{"compound": "skutterudite cobalt triarsenide", "space_group": "Im-3", "system": "CB electrons", "method": "r2SCAN + spin-orbit coupling", "remark": "The undoped crystal's own electrons and holes change the coefficient by 10 μV/K or more up to 10¹⁹ per cm³ at 300 K, up to 10²⁰ at 600 K and up to 10²⁰ at 900 K, and the second set's often at heavier doping and lower temperature too. Those values, of which some even have their sign reversed, hang on the gap, and on giving electrons and holes the same relaxation time. r2SCAN usually makes a gap too narrow. HSE06 gives these bands a gap of 0.58 eV", "Seebeck coefficient at 600 K (doping 1e+18 per cm³) [μV/K]": 90, "Seebeck coefficient at 600 K (doping 1e+19 per cm³) [μV/K]": -45, "Seebeck coefficient at 600 K (doping 1e+20 per cm³) [μV/K]": -331, "Seebeck coefficient at 600 K (doping 1e+21 per cm³) [μV/K]": -164}
{"compound": "YGa3", "space_group": "Pm-3m", "method": "WC", "density of states within about 0.2 eV of the Fermi level [states/eV per atom]": 0.402, "mean Fermi velocity [10⁵ m/s]": 7.653}
{"compound": "Ba3Mg3AsP2H3", "space_group": "R3", "method": "HISS", "theoretical band gap [eV]": 2.88}
{"compound": "MgIr2O6", "space_group": "P321", "method": "r2SCAN", "log moment slope with log volume": 3.14, "hydrostatic bulk modulus [GPa]": 226}
{"compound": "NaAlI4 (sodium aluminum iodide)", "space_group": "Pnma", "method": "r2SCAN + spin-orbit coupling", "valence spin splitting [meV]": 0.00, "valence spin splitting coefficient α [eV Å]": 0.00, "conduction spin splitting [meV]": 0.00, "conduction spin splitting coefficient α [eV Å]": 0.00}
{"compound": "LaAg2Si2", "space_group": "I4/mmm", "method": "r2SCAN", "plasma energy [eV]": 4.3, "root mean square Fermi speed [×10⁶ m/s]": 0.74, "coupling weighted logarithmic mean phonon energy [meV]": 18, "coupling weighted root mean square phonon energy [meV]": 23, "lambda times mean square phonon energy [meV²]": 130, "phonon energy below which half of lambda lies [meV]": 15}
{"compound": "ordered HfSi0.75Ge0.25", "space_group": "Pm", "system": "keeping the Pt4Si3Ge lattice", "method": "r2SCAN", "lowest optical phonon at the zone centre (negative if imaginary) [cm⁻¹]": 72.97}
{"compound": "ZnInGaO4", "space_group": "R3m", "method": "r2SCAN", "highest polar longitudinal frequency [cm-1]": 664}
{"compound": "tetragonal MnFeAs(1 1 0) surface", "space_group": "P4/nmm", "system": "a half-occupied layer of Fe termination above MnAs", "method": "r2SCAN", "moment within spheres of topmost atoms (Fe) [μB]": 2.78, "moment within spheres of topmost atoms (Mn) [μB]": 3.99}
{"compound": "AcCd", "space_group": "Pm-3m", "method": "r2SCAN", "theoretical band gap [eV]": 0.00}
{"compound": "ordered Zr0.5Ti0.5Fe2", "space_group": "F-43m", "method": "r2SCAN", "permittivity at 633 nm (ε1)": -2.4, "permittivity at 633 nm (ε2)": 29}
{"compound": "Ag2WS4 (silver tetrathiotungstate)", "space_group": "I-42m", "method": "BEEF-vdW", "remark": "doubtful: it relaxed to a cell whose proportions differ from the given one's by over 8%; without LO-TO splitting", "highest zone-center phonon [cm⁻¹]": 432}
{"compound": "Cu2Mn4WTe8", "space_group": "P-42m", "method": "r2SCAN+rVV10", "density [g/cm³]": 6.06, "energy above competing phases [meV/atom]": 37, "cohesive energy [eV/atom]": 3.68}
{"compound": "Ti2NiPd6", "space_group": "Fmmm", "method": "r2SCAN", "bulk modulus [GPa]": 178}
{"compound": "ZrGeF6", "space_group": "Cmme", "method": "r2SCAN+rVV10", "energy above hull [meV/atom]": 43, "cohesive energy [eV/atom]": 5.27, "density [g/cm³]": 4.36}
{"compound": "scheelite-type CaZnF4(001)/kesterite Cu2ZnSnS4(100) stack", "method": "r2SCAN+rVV10 with HSE06 band edges", "valence offset (film less substrate) [eV]": -4.75, "conduction offset (film less substrate) [eV]": 1.74}
{"compound": "SrCaLaSbO6", "space_group": "Pc", "method": "r2SCAN", "remark": "signs depend on the cell's orientation", "second-harmonic coefficient (d32) [pm/V]": 1.98, "second-harmonic coefficient (d31) [pm/V]": -1.98, "second-harmonic coefficient (d11) [pm/V]": -1.33, "second-harmonic coefficient (d13) [pm/V]": 0.89, "second-harmonic coefficient (d12) [pm/V]": 0.75, "second-harmonic coefficient (d33) [pm/V]": 0.26}
{"compound": "In2PbZrO6", "space_group": "R3", "method": "r2SCAN", "volume [Å³ per atom]": 13.9}
{"compound": "K6HgS4", "space_group": "P63mc", "method": "r2SCAN+rVV10", "volume [Å³ per atom]": 29.6, "observed": "volume 29.95 Å³/atom (diffraction)"}
{"compound": "wurtzite aluminium nitride", "system": "Mg_Al–Be_Al pair", "method": "PBE0", "transition level above valence band (+1/0) [eV]": 0.41, "transition level above valence band (0/-1) [eV]": 1.14, "transition level above valence band (-1/-2) [eV]": 2.02}
{"compound": "Zn(N3)2", "space_group": "P21/c", "system": "electrons", "method": "r2SCAN + spin-orbit coupling", "remark": "The electrons are so heavy that they may hop rather than move in bands, which the calculation assumes", "highest power factor over relaxation time (300 K) [×10¹⁰ W/(m K² s)]": 8.1, "highest power factor over relaxation time (600 K) [×10¹⁰ W/(m K² s)]": 11, "highest power factor over relaxation time (900 K) [×10¹⁰ W/(m K² s)]": 14}
{"compound": "Ca4As2O(1 1 0) surface", "space_group": "Pnma", "method": "r2SCAN+rVV10", "surface energy [J/m²]": 0.86}
{"compound": "CrRuIrGa", "space_group": "F-43m", "method": "LDA", "remark": "not the ground state", "magnetic moment [μB per atom]": 0.51}
{"compound": "TiGeTe6", "space_group": "C2/m", "method": "r2SCAN+rVV10", "distance to the next valence band [eV]": 0.16}
{"compound": "Ac(NO3)2Br", "space_group": "C2/c", "method": "r2SCAN", "energy above hull [meV/atom]": 16, "cohesive energy [eV/atom]": 4.37, "density [g/cm³]": 4.47, "formation energy with spin-orbit coupling [eV/atom]": -1.217}
{"compound": "FeAu2ScO6", "space_group": "C2/c", "method": "r2SCAN+U shifted to the HSE06 gap", "theoretical onset above band gap [eV]": 0.45, "onset of direct absorption at 10 per μm [eV]": 3.22, "direct absorption at 589 nm [per μm]": 0.00, "efficiency of an ideal solar cell 0.5 μm thick by direct absorption [%]": 12.4}
{"compound": "Sr2Pd6CuSi", "space_group": "C2/m", "method": "r2SCAN", "permittivity at 633 nm (ε1)": 0.22, "permittivity at 633 nm (ε2)": 20}
{"compound": "Al2Te5", "space_group": "I4/m", "method": "HSE06", "theoretical least direct gap [eV]": 2.01, "theoretical band gap with spin-orbit coupling [eV]": 1.58, "theoretical least direct gap with spin-orbit coupling [eV]": 1.86}
{"compound": "amorphous Fe58Nb20Cr11Sc11", "method": "r2SCAN", "remark": "a learned potential made the glass", "density [g/cm³]": 7.09}
{"compound": "CaLaCuTe2Se", "space_group": "Cmcm", "method": "r2SCAN+rVV10", "energy above hull [meV/atom]": 106, "cohesive energy [eV/atom]": 4.54, "density [g/cm³]": 5.74, "formation energy with spin-orbit coupling [eV/atom]": -1.489}
{"compound": "Cu9O2(PO4)4(OH)2", "space_group": "P-1", "method": "r2SCAN+U", "mean Bader charge (Cu) [e]": 1.28, "mean Bader charge (H) [e]": 0.63, "mean Bader charge (P) [e]": 3.87, "mean Bader charge (O) [e]": -1.41}
{"compound": "La3ONS2", "space_group": "C2/m", "system": "V_N", "method": "r2SCAN with HSE06 band edges", "remark": "further charges may be stable", "unpaired electrons (charge +3)": 0.00, "unpaired electrons (charge +2)": 1, "unpaired electrons (charge +1)": 0.00}